Simulation summary

PdLa4C in C2/c; r2SCAN; electrons per atom (filled shells, C 2p): 3.1; band centre from the Fermi level (filled shells, C 2p): -2.00 eV
C16H6N4O4 in P2_1; r²SCAN with spin–orbit coupling; valence spin splitting: 0.00 meV; conduction spin splitting: 0.00 meV
FeRuIrAl in F-43m; r2SCAN; states at the Fermi level per eV per atom of its element (Fe 3d): 0.22; states at the Fermi level per eV per atom of its element (Ru 4d): 0.79; states at the Fermi level per eV per atom of its element (Ir 5d): 0.45; states at the Fermi level per eV per atom of its element (Al 3p): 0.085
TaLiO2 in P6_3/mmc; PBEsol; formation energy: -2.49 eV/atom
PtPd2Cr in I-4m2; r2SCAN; formation energy: -0.22 eV/atom
Ca2FeSn2 in C2/m; r2SCAN; states at the Fermi level per eV per atom of its element (Ca 3d): 0.13; states at the Fermi level per eV per atom of its element (Fe 3d): 0.43; states at the Fermi level per eV per atom of its element (Sn 5s): 0.009; states at the Fermi level per eV per atom of its element (Sn 5p): 0.17
AlNi2Tm2 in Immm; r2SCAN (remark: metallic, and in good metals electrons carry most of the heat); bulk over shear modulus: 2.44; longitudinal sound speed: 4.22 km/s; transverse sound speed: 2.17 km/s; mean sound speed: 2.43 km/s; Debye temperature: 277 K; minimum lattice thermal conductivity: 0.70 W/(m K)
Al2CuIr in Cmme; r2SCAN; shear modulus: 107 GPa; Young's modulus: 271 GPa
Zr3Sc5 in Pmn2_1; r2SCAN; mean Bader basin volume (Sc): 16.8 Å³; mean Bader basin volume (Zr): 35.9 Å³
Cs4OsO6 in R-3c; r2SCAN; electron density of states mass: 6.3 m_e; effective density of conduction states at 300 K: 4e+20 per cm³; distance to the next conduction band: 0.00 eV; hole mass: 9.8 m_e; hole density of states mass: 14 m_e; effective density of valence states at 300 K: 1.3e+21 per cm³
Fe2CoNb3 in P4/mmm; r2SCAN; magnetic moment: 0.69 μB/atom
GaCuLaSrO5 in Cc; r²SCAN shifted to the HSE06 gap; refractive index at 589 nm (perpendicular to the bc plane): 1.91; refractive index at 589 nm (along c): 2.13; refractive index at 589 nm (along b): 2.16
LiRuSi2O6 in R3; PBEsol; volume: 8.5 Å³/atom
crystalline Zr3W in contact with a-Al2O3, with 4.5 O/nm² at the interface; r2SCAN (remark: a learned potential made the glass); work function of the parted electrode: 3.713 eV; unrelaxed work of separation: 2.528 J/m²
defect stannite In2ZnSe4; HSE06; calculated band gap: 1.81 eV [observed: In2ZnSe4 (I-42m): band gap = 2.0 eV (film, 295 K, optical absorption)]
Cr5RbSe8 in C2/m, 600 K; r2SCAN; lattice thermal conductivity: 1.2 W/(m K); isotopically pure lattice thermal conductivity: 1.2 W/(m K); lattice thermal conductivity in 100 nm grains: 1.1 W/(m K); lattice thermal diffusivity: 0.67 mm²/s; isochoric heat capacity: 1.85 MJ/(m³ K); heat capacity weighted anharmonic linewidth percent of frequency: 4.2
amorphous Si0.64Ca0.23Zr0.13O0.81N0.64; r2SCAN (remark: a learned potential made the glass); static dielectric constant: 10.805
In2Ba3O6 in I4/mmm, holes; r²SCAN with spin–orbit coupling; Seebeck coefficient at 600 K (doping 1e+18 per cm³): 664 μV/K; Seebeck coefficient at 600 K (doping 1e+19 per cm³): 466 μV/K; Seebeck coefficient at 600 K (doping 1e+20 per cm³): 272 μV/K; Seebeck coefficient at 600 K (doping 1e+21 per cm³): 116 μV/K
Gd2SCl4 in C2/c; r2SCAN; mean phonon frequency (Gd): 102 cm-1; mean phonon frequency (S): 248 cm-1; mean phonon frequency (Cl): 165 cm-1
Hg3MgSeTe3 in Cm; PBEsol; shear modulus (Hill average): 12.42 GPa; Young's modulus (Hill average): 33.82 GPa; highest zone-centre vibration of the computed cell: 260.6 cm⁻¹; Poisson's ratio (Hill average): 0.362; longitudinal speed of sound in a polycrystal: 2.886 km/s; transverse speed of sound in a polycrystal: 1.342 km/s
SrC2-II in C2/c; HSE06; calculated smallest direct gap: 3.835 eV
Mn2FeNi9 in P4/mmm; r2SCAN; bulk modulus: 198 GPa
(131) Hf6CN2 surface in C2/m; r2SCAN; work function: 3.39 eV
Al4GaSb5 in Imm2, Sb-site C, 4d position, fractional coordinates 0, 0.3, 0.75, optimal growth conditions for forming this defect; r²SCAN+rVV10 with HSE06 band edges; formation energy with Fermi level at valence band top (charge 0): 2.05 eV; formation energy with Fermi level at valence band top (charge -1): 2.08 eV
amorphous B73N27 (at.%, 2.450 g/cc); r²SCAN+rVV10 (remark: a learned potential made the glass); Cahill-Pohl minimum thermal conductivity at 300 K: 1.9 W/(m K); Cahill-Pohl minimum thermal conductivity at high temperature: 3.9 W/(m K); longitudinal speed of sound: 12.4 km/s; transverse speed of sound: 7.55 km/s
rock-salt ZrC in Fm-3m; r2SCAN; bulk modulus: 231 GPa [observed: bulk modulus = 206 GPa (298 K)]
IrMg6 in Cmcm; r2SCAN; states at Fermi level with spin-orbit coupling: 0.45 per eV per atom; cohesive energy with spin-orbit coupling: 2.56 eV/atom
Zn2AgNb in P4/mmm; r2SCAN; field gradient Vzz (Nb): 6.35 ×10²¹ V/m²; field gradient's asymmetry (Nb): 0.00; quadrupole coupling size (Nb): 49.1 MHz; highest NQR line (Nb): 8.19 MHz; field gradient Vzz (Ag): 2.95 ×10²¹ V/m²; field gradient's asymmetry (Ag): 0.00
AlTe in Fm-3m, -1.5% uniaxial strain along [001]; HSE06; lowest optical phonon at the zone centre (negative if imaginary): 117.9 cm⁻¹
WBa2S5 in I4mm; r²SCAN+rVV10; energy above hull: 57 meV/atom; cohesive energy: 5.06 eV/atom; density: 4.75 g/cm³; formation energy with spin-orbit coupling: -1.529 eV/atom
YTeF in P4/nmm; r2SCAN; nearest neighbours (Y–F): 2.45 Å; nearest neighbours (Y–Te): 3.10 Å
Ag2ZnIn2S5 in C2221; MPB, on r²SCAN with the gap of HSE06; shortest wavelength at which a waveguide's dispersion is anomalous: 1032 nm